formula & symmetry & method & remark & result & measured \\
\hline
bismuth phosphate & P2$_{1}$/m & r2SCAN meta-GGA & - & calculated hydrostatic deformation potential of the lowest direct gap (dE/d ln V) 1.56 eV; incompressibility K 55.3 GPa & BiPO4 (monazite-type monoclinic (phase II), P21/c): bulk modulus 101 GPa (300 K, high-pressure powder XRD) \\
F$_{4}$InSb & P2$_{1}$/c & r²SCAN+rVV10 & - & calculated hydrostatic deformation potential of the lowest direct gap (dE/d ln V) 0.54 eV; incompressibility K 15.7 GPa & - \\
CN$_{2}$O$_{2}$Pr$_{2}$ & P-3m1 & r2SCAN meta-GGA & 4f levels left out & calculated hydrostatic deformation potential of the lowest direct gap (dE/d ln V) -1.50 eV; incompressibility K 113 GPa & - \\
SrMgSi2O6 & C2/c & r2SCAN meta-GGA & - & calculated hydrostatic deformation potential of the lowest direct gap (dE/d ln V) -5.03 eV; incompressibility K 74.6 GPa & - \\
As$_{4}$GeSe$_{7}$ & P-3m1 & r²SCAN+rVV10 & - & calculated hydrostatic deformation potential of the lowest direct gap (dE/d ln V) 3.44 eV; incompressibility K 36.5 GPa & - \\
AgF$_{4}$Pb & I4/mcm & r2SCAN meta-GGA & - & calculated hydrostatic deformation potential of the lowest direct gap (dE/d ln V) 2.49 eV; slope of ln(magnetic moment) vs. ln(volume) 0.28; incompressibility K 66.2 GPa & - \\
CsLaTe$_{3}$Zn & Cmcm & r²SCAN+rVV10 & - & calculated hydrostatic deformation potential of the lowest direct gap (dE/d ln V) 0.44 eV; incompressibility K 19.0 GPa & - \\
gallium vanadate & Cmcm & r2SCAN meta-GGA & - & calculated hydrostatic deformation potential of the lowest direct gap (dE/d ln V) -0.68 eV; incompressibility K 107 GPa & - \\